First-principles data

Pr₅CuBi₃ (space group P6₃/mcm, No. 193) was studied in r²SCAN+rVV10 (remark: 4f moments left out), where its net spin moment equals 0.09 μB/atom. Within LDA, calcite-type VBO3 (space group R-3c) is found to have a net spin moment of 0.40 μB/atom. When it is measured, the net moment is 0.362 μB/atom (from static magnetisation). Within r²SCAN+rVV10, CrBi₃As (space group P-1, No. 2) is found to have a net spin moment of 0.23 μB/atom. FeCoPdPt (space group I-4m2, No. 119) was studied in r2SCAN, where its net spin moment equals 1.50 μB/atom. Within r²SCAN+U+rVV10, Cs₆V₃Br₁₄ (space group P3, No. 143) is found to have a net spin moment of 0.30 μB/atom. VNiAs (space group Pnma, No. 62) was studied in r2SCAN, where its net spin moment equals 0.00 μB/atom. Within r2SCAN, Ag2CrV2S6 (space group C2/m) is found to have a net spin moment of 0.00 μB/atom. Within r2SCAN, Co₂InAg₃Ru₄ (space group Amm2, No. 38) is found to have a net spin moment of 1.04 μB/atom. Within PBEsol, LiNiN (space group P-6m2, No. 187) is found to have a net spin moment of 0.00 μB/atom. Cu₂HgGeTe₂Se₂ (space group C2, No. 5) was studied in HSE06+D3, where its net spin moment equals 0.00 μB/atom. Within r2SCAN, Ti₈Al₄CN₃ (space group P-3m1, No. 164) is found to have a net spin moment of 0.00 μB/atom. CrSbS₃ (space group P2₁/m, No. 11) was studied in r²SCAN+rVV10, where its net spin moment equals 0.60 μB/atom. Zr₂Co₂Ag (space group Immm, No. 71) (-1.5% biaxial strain in the (001) plane) was studied in r2SCAN, where its net spin moment equals 0.14 μB/atom. ordered MnCo₂Ga₀.₅Al₀.₅ (space group P4/mmm, No. 123) was studied in r2SCAN, where its net spin moment equals 1.07 μB/atom. Within r2SCAN, Ti₄Fe₂O (space group Fd-3m, No. 227) is found to have a net spin moment of 0.20 μB/atom. Within r²SCAN+U+rVV10, BeFe₂Br₈ (space group P1, No. 1) is found to have a net spin moment of 0.00 μB/atom. Gd₂Zr₂O₇ (space group C2/m, No. 12) was studied in r2SCAN, where its net spin moment equals 0.00 μB/atom. Within r²SCAN+U, AlWO₃ (space group R3c, No. 161) is found to have a net spin moment of 0.00 μB/atom. Within r2SCAN, Mn₄Cu₂Ga₃ (space group P-6m2, No. 187) is found to have a net spin moment of 0.00 μB/atom. Cs₂GdYTe₄ (space group P-3m1, No. 164) was studied in r²SCAN+rVV10, where its net spin moment equals 0.00 μB/atom. Sc₁₂ZnIn₃ (space group P4/mmm, No. 123) was studied in r2SCAN, where its net spin moment equals 0.42 μB/atom. La4Ce2CoSn2 (space group Amm2) was studied in PBEsol, where its net spin moment equals 0.22 μB/atom. Within r2SCAN, RbK₄Ba₃Bi₄Hf₄O₂₄ (space group P-43m, No. 215) is found to have a net spin moment of 0.00 μB/atom. Within r2SCAN, Rh2VSi (space group I4/mmm) is found to have a net spin moment of 0.00 μB/atom. MnFeB2 (space group Amm2) (+3% biaxial strain in the (001) plane) was studied in AM05, where its net spin moment equals 0.77 μB/atom. In the lab, unstrained MnFeB2 (alloy, Pnma) shows a saturation moment per atom of 0.6816 μB (magnetometry). Within r²SCAN+U, murdochite-type Ni₆MnO₈ is found to have a net spin moment of 0.20 μB/atom. Within r2SCAN, CsKPdC₂ (space group P4₁2₁2, No. 92) is found to have a net spin moment of 0.00 μB/atom. ScAlO3 perovskite (space group Pnma) was studied in r2SCAN, where its net spin moment equals 0.00 μB/atom. IrVTe₄ (space group Pmn2₁, No. 31) was studied in r²SCAN+rVV10, where its net spin moment equals 0.00 μB/atom. Cs3K2ScF9 (space group P-3m1) was studied in r2SCAN, where its net spin moment equals 0.07 μB/atom. Within r2SCAN, LiPtAsO₅ (space group P-1, No. 2) is found to have a net spin moment of 0.00 μB/atom. Within r2SCAN, ordered Zr₀.₅Ti₀.₅W₂ (space group F-43m, No. 216) is found to have a net spin moment of 0.00 μB/atom.